Calculated properties

- orthorhombic Cr<sub>2</sub>C (Pbcn), double counting: fixed, bands: pbesol, kelvin: 600: PBEsol+DMFT at 600 K with a fixed double counting, paramagnetic PM-state E<sub>gap</sub> (DMFT) 0.0 eV, DMFT quasiparticle mass enhancement m*/m<sub>b</sub> 1.33, DMFT Sommerfeld coefficient per mole of formula units 7.1 mJ/(mol K²), largest PM-state long-lived site magnetic moment along one axis calculated with DMFT 0.23 Bohr magnetons, maximum DMFT instantaneous local moment √⟨m_z²⟩ 1.94 Bohr magnetons
- trigonal RbPbRhCl<sub>6</sub> (P312): r2SCAN+rVV10 E_above_hull 88 meV atom⁻¹, crystal binding energy relative to isolated atoms 3.31 eV/atom, calculated density 3.62 g/cc, ΔH<sub>f</sub> (incl. SOC) -1.323 eV/atom
- tetragonal tin dioxide (101)/orthorhombic ScAlN<sub>2</sub> (100) [wurtzite (11-20)] interface, lattice match 3: r2SCAN+rVV10 with HSE06 band edges VBO (SnO<sub>2</sub> relative to ScAlN<sub>2</sub>) -0.822 eV, CBO (SnO<sub>2</sub> relative to ScAlN<sub>2</sub>) -2.18 eV
- monoclinic Sn<sub>2</sub>Bi<sub>2</sub>Te<sub>5</sub> (Cm): r2SCAN lowest zone-center optical phonon frequency (negative if imaginary) 18.75 cm-1
- monoclinic Ca<sub>2</sub>Si<sub>5</sub>N<sub>8</sub> (Cc): r2SCAN calculated density 3.07 g/cc, formation energy ΔE<sub>cp</sub> relative to the most competing phases -38 meV atom⁻¹, crystal binding energy relative to isolated atoms 5.80 eV/atom
- trigonal AgTe (P-3m1): r2SCAN+rVV10 total magnetic moment per atom 0.00 μB per atom
- orthorhombic RhInSn (Ima2): BEEF-vdW formation enthalpy -0.34 eV/atom
- CaUO4 (R-3m), at 300 K: r2SCAN median mean free path Λ of thermal energy carriers 20 nm, median group velocity of heat-carrying phonons 3.0 km s⁻¹, median τ<sub>ph</sub> (heat carriers) 7.3 ps
- tetragonal LaPd<sub>2</sub>Al<sub>2</sub> (I4/mmm): r2SCAN Bader volume averaged over La sites 22.2 Å3, Bader volume averaged over Pd sites 29.0 Å3, Bader volume averaged over Al sites 9.5 Å3
- cubic Cs<sub>2</sub>B<sub>12</sub>H<sub>12</sub> (Fm-3): r2SCAN E_above_hull 0.0 meV atom⁻¹, crystal binding energy relative to isolated atoms 4.42 eV/atom, calculated density 1.89 g/cc
- InSn2GeTe4 (P2/m): r2SCAN+rVV10 interband imaginary permittivity ε″ at 0.5 eV 23, interband imaginary permittivity ε″ at 0.75 eV 39, interband imaginary permittivity ε″ at 1 eV 48, interband imaginary permittivity ε″ at 1.25 eV 44, interband imaginary permittivity ε″ at 1.5 eV 43, interband imaginary permittivity ε″ at 2 eV 44
- orthorhombic Lu<sub>2</sub>YSiC (Cmcm): PBEsol (remark: the magnetic order is undecided) highest magnetic moment on any atom 0.09 Bohr magnetons, μ_0M_s 0.08 T, modulus of the electron spin polarization P(E<sub>F</sub>) 13 %
- orthorhombic K<sub>3</sub>Hg<sub>4</sub> (Immm): r2SCAN ħω_p 3.64 eV, rms band velocity at the Fermi level 5.96 ×10⁵ m/s, ρ<sub>0</sub> × λ 24.5 ×10⁻¹⁶ Ω m², minimum plasma energy ħω_p 2.74 eV, max. plasma freq. 4.45 eV, product of resistivity and electron mean free path along the most favourable axis 16.5 ×10⁻¹⁶ Ω m²
- tin/aluminum arsenide (001) contact: r2SCAN interfacial energy 0.53 J m⁻²
- tetragonal ZnNi<sub>2</sub>F<sub>6</sub> (P4<sub>2</sub>/mnm), calculated at 300 K: r2SCAN+U phonon frequency below which 50% of the heat is carried for a grain size of 100 nm 100 cm-1, phonon frequency below which 90% of the heat is carried for a grain size of 100 nm 212 cm-1
- triclinic Na<sub>2</sub>AgPdF<sub>6</sub> (P1): r2SCAN effective electron mass at 4° to the [10−1] direction 1.2 m_0, m<sub>e</sub>* at 4° from b 2.8 m_0, effective electron mass at 4° to the [1−11] direction 34 m_0
- triclinic Rb<sub>5</sub>PuO<sub>4</sub> (P-1): r2SCAN+rVV10 number of interstitial electrons per formula unit 0.30
- In2O(PO4) (P-1), O vacancy, site 2i at 0.26 0.99 0.04: HSE06 (remark: further charges may be stable) trap level E<sub>t</sub> − E<sub>v</sub> (2+/0) 1.92 eV, trap depth E<sub>c</sub> − E<sub>t</sub> (2+/0) 1.43 eV
- KNO3 (R3m): r2SCAN atomic volume 14.9 A^3/atom; vs expt.: volume = 15.92 Å³/atom (diffraction)
- orthorhombic Ca<sub>2</sub>Ir<sub>3</sub>As<sub>4</sub> (Fmmm): r2SCAN free-carrier plasma energy without interband screening 2.56 eV, lowest principal unscreened plasma frequency 2.14 eV, lowest bulk plasmon energy 18.57 eV, solar absorptance of an opaque sample 55 %, visible transmittance T<sub>vis</sub> at a film thickness of 10 nm 24 %, width of the hyperbolic frequency range 0.00 eV
- orthorhombic Na<sub>2</sub>BO<sub>2</sub>(OH) (Pnma): r2SCAN formation enthalpy -2.03 eV/atom
- SrTi2O5 (C2), electrons: HSE06 + SOC maximum power factor divided by relaxation time at 300 K 4.7 ×10¹⁰ W/(m K² s), maximum power factor divided by relaxation time at 600 K 12 ×10¹⁰ W/(m K² s), maximum power factor divided by relaxation time at 900 K 19 ×10¹⁰ W/(m K² s)
- TlCu2AlTe4 (I-42m): HSE06 theoretical E<sub>gap</sub> 0.40 eV
- monoclinic Ca<sub>3</sub>Ga<sub>2</sub>Ge<sub>4</sub>O<sub>14</sub> (C2): r2SCAN Ge 4p electron count per atom (filled states) 1.0, Ge 4p-band center vs. VBM (occupied states) -3.93 eV, O 2p electron count per atom (filled states) 5.1, O 2p-band center vs. VBM (occupied states) -2.16 eV